First-principles data

[r2SCAN, averaged at 300 K] antifluorite K2O (Fm-3m): mean hole effective mass m_h* = 5.517 m_e
[r2SCAN] RbBrF (I4/mmm): mean atomic volume = 26.7 Å3/atom
[r2SCAN] orthorhombic Hf3Ir3PbBi2 (Imm2): ρ_calc = 14.54 g/cm3, energy above the convex hull of competing phases = 68 meV atom⁻¹, atomization energy per atom = 5.95 eV atom⁻¹, DOS at E_F = 0.63 per eV per atom
[r2SCAN+rVV10] orthorhombic BiSbS2I2 (Pmn21): ρ_calc = 5.89 g/cm3, energy above the convex hull of competing phases = -1 meV atom⁻¹, atomization energy per atom = 2.84 eV atom⁻¹
[r2SCAN+rVV10] orthorhombic ScAlSe3 (Cmc21): min. optical phonon freq. = 45 1/cm, wavenumber of the highest vibrational mode at the Brillouin zone center with TO–LO splitting = 432 1/cm, total width Δω of the hyperbolic spectral ranges = 158 1/cm, ω_min of the polar optical modes = 154 1/cm
[HSE06] ZrS2, two-dimensional crystal: calculated E_g^dir = 2.607 eV
[r2SCAN] hexagonal Sr2Pt2H (P-6m2): ρ_calc = 7.83 g/cm3, energy above the convex hull of competing phases = 46 meV atom⁻¹, atomization energy per atom = 4.26 eV atom⁻¹, DOS at E_F = 0.26 per eV per atom
[PW91] Mg2Si (Fm-3m): calculated energy gap = 0.19 eV [observed: band gap 0.77 eV (cubic)]
[PBE] LiCa3Ag2As3 (Amm2): calculated E_g (direct) = 0.07 eV
[r2SCAN+U] Fe2P2O7 (C2/c): highest magnetic moment on any atom = 3.33 μB, magnetisation μ_0M = 0.00 T, energy change from FM to the most stable non-FM ordering = -2 meV per magnetic atom
[LDA] trigonal Mg3Sb2 (P-3m1), at 1 GPa: lowest ω_opt(Γ) (< 0 if imaginary) = 77.22 1/cm
[HSE06] trigonal SiC (P3m1), at 5 GPa: calculated E_g^dir = 3.929 eV [observed: SiC (3C, F-43m) at ambient pressure: smallest direct gap 6.0 eV (298 K)]
[PBEsol] wurtzite InN (P63mc), at 6 GPa: B_0 = 162 GPa [observed: InN (wurtzite, P63mc) at ambient pressure: bulk modulus 139 GPa (X-ray)]
[LDA] cubic Be5Pd (F-43m): density of states within about 0.2 eV of the Fermi energy = 0.135 states/eV per atom, Voigt–Reuss–Hill shear modulus = 146.4 GPa, Young's modulus E in the Hill approximation = 338.1 GPa, C11 = 371.6 GPa, C12 = 59.24 GPa, C44 = 140.2 GPa
[PBEsol on HSE06 bands with spin–orbit coupling] zinc blende GaP (F-43m): orientation-averaged electron mobility at 300 K = 277.9 cm²/(V s), hole mobility μ_h at 300 K (averaged over directions) = 240.6 cm²/(V s) [observed: electron mobility 160 cm²/(V s) (low-field), hole mobility 150 cm²/(V s) (300 K, handbook's upper value for pure samples)]
[r2SCAN+rVV10] HfTe (P4/nmm): net spin moment = 0.00 Bohr magnetons per atom
[r2SCAN+rVV10] monoclinic NiCoO(PO4) (C2/c): largest altermagnetic band splitting = 0.45 eV, average altermagnetic spin splitting = 0.069 eV, altermagnetic (AM) stabilisation energy ΔE = min(E_non-AM) − min(E_AM) = 0.0 meV per magnetic atom
[r2SCAN+rVV10] RbBSe3 (P21/c): net spin moment = 0.00 Bohr magnetons per atom
[r2SCAN+D3] trigonal CaAlTeBr3 (P3m1): mean atomic volume = 32.6 Å3/atom
[PBEsol] PtK2 (Fm-3m): ρ_calc = 4.327 g/cm3, mean distance to the closest neighbouring atom = 3.241 angstrom, cell length a = 7.486 angstrom, mean K-site bond distance (CN = 4) = 3.241 angstrom
[PBE+D3(BJ)] cubic ordered Zn0.75Cd0.25O (Pm-3m) (remark: doubtful: it includes the strain energy of another functional's geometry): CdO–ZnO mixing energy (Fm-3m endmembers as reference) = 89.92 meV atom⁻¹
[r2SCAN] monoclinic PbYF7 (P21): ρ_calc = 5.10 g/cm3, energy above the convex hull of competing phases = 5 meV atom⁻¹, atomization energy per atom = 4.60 eV atom⁻¹
[r2SCAN] rhombohedral La2NH (R-3m): ρ_calc = 6.58 g/cm3, energy above the convex hull of competing phases = 20 meV atom⁻¹, atomization energy per atom = 4.79 eV atom⁻¹, DOS at E_F = 0.45 per eV per atom
[r2SCAN] monoclinic VIr3Ge4 (Pm): enthalpy of formation = -0.30 eV atom⁻¹
[r2SCAN] half-Heusler YAuPb: ρ_calc = 10.43 g/cm3, energy above the convex hull of competing phases = -108 meV atom⁻¹, atomization energy per atom = 4.28 eV atom⁻¹, DOS at E_F = 0.03 per eV per atom
[HSE06] half-Heusler ScPdSb: calculated energy gap = 0.47 eV [observed: band gap 0.23 eV]
[r2SCAN+U] triclinic NaCr2F6 (P1): calculated energy gap = 0.81 eV
[PBE] orthorhombic AlCu3 (Pmmm), lattice parameters set to NiCu3 values (remark: doubtful): avg. Fermi velocity v_F = 9.749 10⁵ m/s
[r2SCAN+D4] triclinic As6O5Cl8 (P1), anion: Cl: ΔE_rxn for hydrolytic decomposition yielding HCl = 0.15 eV per H₂O
[r2SCAN] NaScO2 (P63/mmc): net spin moment = 0.00 Bohr magnetons per atom
[r2SCAN] tetragonal Sr2In (I4/mmm): ρ_calc = 3.92 g/cm3, DOS at E_F = 0.728 per eV per atom
[PBE] HfGa4 (P4/nmm): ρ_calc = 8.54 g/cm3, atomization energy per atom = 3.67 eV atom⁻¹, DOS at E_F = 0.32 per eV per atom